compound & symmetry & case & theory & remark & result & experiment \\
\hline
YCdPb & F-43m & - & DFT (PBEsol) & - & min. optical phonon freq. at Γ (imag. as negative) 101.5 1/cm & - \\
LiPdH & P4/mmm & - & PBEsol with the coupling to phonons & - & linear specific heat coefficient 1.31 mJ/(mol K²) & - \\
Ni$_7$Cd$_2$B$_7$ & Cmcm & - & r2SCAN meta-GGA & - & heat of formation -0.2 eV atom⁻¹ & - \\
Rb$_2$LiLaCl$_6$ & P2$_1$/c & - & r²SCAN+rVV10 & - & bulk modulus 24 GPa & - \\
ScCoH$_6$ & C2/c & - & PBEsol, harmonic & - & PBEsol frequency of the lowest zone-center optical mode (imaginary given as negative) 78 1/cm; PBEsol maximum zone-center phonon frequency without the nonanalytic term 1965 1/cm; PBEsol-calculated frequency of the lowest-lying cell-doubling phonon (negative for an unstable mode) 59 1/cm; PBEsol frequency of the most unstable phonon mode (negative, or 0 if no mode is unstable) 0 1/cm; maximum phonon frequency (PBEsol) 1966 1/cm; centroid of the PBEsol phonon density of states 885 1/cm & - \\
CrPtSb & F$\bar{4}$3m & - & r2SCAN meta-GGA & - & theoretical density 10.28 g/cm^3; E$_{compound}$ − E$_{competing}$ phases 84 meV per atom; cohesive energy per atom 4.24 eV atom⁻¹ & - \\
LuAgCu$_4$S$_4$ & Pc & - & HSE06 hybrid DFT & - & theoretical E$_g$^dir 2.10 eV; theoretical density 6.17 g/cm^3; E$_{compound}$ − E$_{competing}$ phases 49 meV per atom & - \\
Pt & Fm-3m & - & MACE-MPA-0 (machine-learned potential) & - & polycrystalline P-wave velocity 3.913 km/s; polycrystalline transverse sound velocity 1.544 km/s; Debye temperature derived from elastic moduli 207.9 K & longitudinal speed of sound 3.96 km/s (polycrystal, 293 K), transverse speed of sound 1.67 km/s (polycrystal, 293 K), Debye temperature 225 K \\
TiWGe4 & P4/mmm & - & r2SCAN meta-GGA & - & V/N 15 Å^3/atom & - \\
CsScO2 & Fd-3m & temperature: 300 & PET-OMAD, anharmonic (SCPH), at 300 K (on a structure that the potential relaxed and DFT didn't) & - & volume at room temperature from SCPH with a machine-learned potential 21.88 Å^3/atom & - \\
zincblende AlSb & - & under an applied pressure of 2 GPa & DFT (PBEsol) & doubtful & mean coefficient of linear thermal expansion at room temperature 2.191 ×10⁻⁶ K⁻¹ & AlSb (sphalerite, F-43m) at ambient pressure: linear thermal expansion coefficient 4.2 10⁻⁶/K (300 K) \\
Sc$_2$ZnSnO$_6$ & P$\bar{6}$m2 & - & MACE-MPA-0+D3(BJ) (machine-learned potential) & - & min. optical phonon freq. at Γ (imag. as negative) -41.16 1/cm & - \\
KLaS$_2$ & R$\bar{3}$m & +4.5% equibiaxial strain in (0001), other strain components zero & DFT (PBEsol) & without LO-TO splitting & top zone-centre optical mode 216 1/cm & - \\
RhCuTi$_2$ & P4/mmm & - & DFT (PBEsol) & - & V/N 14 Å^3/atom & - \\
Sr2Cd2P2Te & R-3m & gap: HSE06, wavelength: 589, thickness: 500 & r²SCAN+rVV10 with independent particles and HSE06's gap & - & IPA optical dielectric constant 7.96 & - \\
Ca$_2$YS$_3$ & C2/m & - & r2SCAN meta-GGA & - & V/N 22 Å^3/atom & - \\
NaLiTeO$_4$ & P2/c & - & r²SCAN+rVV10 & - & modulus of elasticity in shear 39 GPa; Young's modulus E 98 GPa & - \\
KNa$_2$AgO$_2$ & Pnnm & - & r2SCAN meta-GGA & - & theoretical density 3.47 g/cm^3; E$_{compound}$ − E$_{competing}$ phases 0 meV per atom; cohesive energy per atom 3.05 eV atom⁻¹ & - \\
Fe$_2$NiAl & P4$_2$/mmc & - & DFT (PBE) & - & theoretical density 6.96 g/cm^3; E$_{compound}$ − E$_{competing}$ phases 46 meV per atom; cohesive energy per atom 4.78 eV atom⁻¹; DOS at E$_F$ 0.73 per eV per atom & - \\
Ga$_3$NAs$_2$ & I$\bar{4}$m2 & - & PET-OMAD-S (machine-learned potential) & without LO-TO splitting & top zone-centre optical mode 436 1/cm & - \\
RbS$_3$Cl & R3m & - & SevenNet-l3i5 (machine-learned potential) & without LO-TO splitting & top zone-centre optical mode 443 1/cm & - \\
Ti$_2$Ag & I4/mmm & +3% equibiaxial strain in (001), other strain components zero & r2SCAN meta-GGA & - & D(E) averaged from about 0.2 eV below to about 0.2 eV above E$_F$ 0.536 states/eV per atom; average v$_F$ 3.864 10⁵ m/s; Drude plasma energy ħω_p averaged over directions 3.689 eV; unscreened plasma energy in the basal plane 3.458 eV; Drude plasma frequency for light polarized along c 4.113 eV; (ρλ)_avg over directions 16.48 10⁻¹⁶ Ω m² & - \\
Rb$_2$TlSbCl$_6$ & Fm$\bar{3}$m & - & r2SCAN meta-GGA & - & V/N 36 Å^3/atom & - \\
cubic InAs & F$\bar{4}$3m & Se$_{\mathrm{As}}$ center, on 1 of 16 sublattice sites & DFT (PBE) & - & energy of substitution -0.1 eV & - \\
Zn$_4$Se$_3$O & P$\bar{4}$3m & - & PET-OMAD-S (machine-learned potential) & - & VRH shear modulus G 31.13 GPa; polycrystalline Young's modulus (Hill) 82.40 GPa; highest Γ-point phonon frequency of the simulation cell 364.5 1/cm; ΔE$_{mix}$ vs. F$\bar{4}$3m ZnSe and F$\bar{4}$3m ZnO 97.87 meV per atom; Poisson's ratio (Voigt–Reuss–Hill average) 0.323; polycrystalline P-wave velocity 4.637 km/s & - \\
UPtSi & Cmcm & - & r2SCAN meta-GGA & the crystal is unstable & negative of the reaction energy with ice 2.91 eV per molecule & - \\
Sc$_4$Se$_2$Te$_3$S & - & 2D form & PET-OMAD-S (machine-learned potential) & - & heat of formation -1.4 eV atom⁻¹ & - \\
NaBF$_4$ & I$\bar{4}$ & - & r2SCAN meta-GGA & - & theoretical density 1.39 g/cm^3; E$_{compound}$ − E$_{competing}$ phases 65 meV per atom; cohesive energy per atom 4.91 eV atom⁻¹ & NaBF4 (orthorhombic, Cmcm): density 2.47 g/cm³ \\
cubic K$_2$SiF$_6$ & - & - & r2SCAN meta-GGA & - & theoretical bandgap energy 8.6 eV & optical gap 9.6 eV (powder, 7.3 K, exciton peak in synchrotron VUV luminescence excitation spectrum) \\
SnS:Na ([Na] = 10^17.6 cm⁻³, growth temperature 250 °C, anion share 1) & - & - & VASP (PBEsol) & - & log10 of the free hole concentration p in cm⁻³ 18.68; supersaturation (μ − μ$_{sat}$) -0.411 eV & - \\
MoReS$_4$ & - & 2D form, with the lattice vectors of MoReSe$_4$ & DFT (PBE) & - & workfunction 4.4 eV & - \\
NbZn2 & Fd-3m & - & DFT (PBEsol) & - & D(E) averaged from about 0.2 eV below to about 0.2 eV above E$_F$ 0.389 states/eV per atom; VRH shear modulus G 97.13 GPa; polycrystalline Young's modulus (Hill) 242.4 GPa; C$_{11}$ 298.1 GPa; C$_{12}$ 91.48 GPa; C$_{44}$ 93.21 GPa & - \\